Computed values

PET-MAD-S 1.6+D3(BJ) (machine-learned potential) run on fluorite-type SrCl2 (Fm-3m), -3% biaxial strain in the (001) plane finished: mean atomic volume = 27 Å³ per atom; vs experiment: unstrained SrCl2 (Fm-3m): volume = 28.30 Å³/atom (diffraction)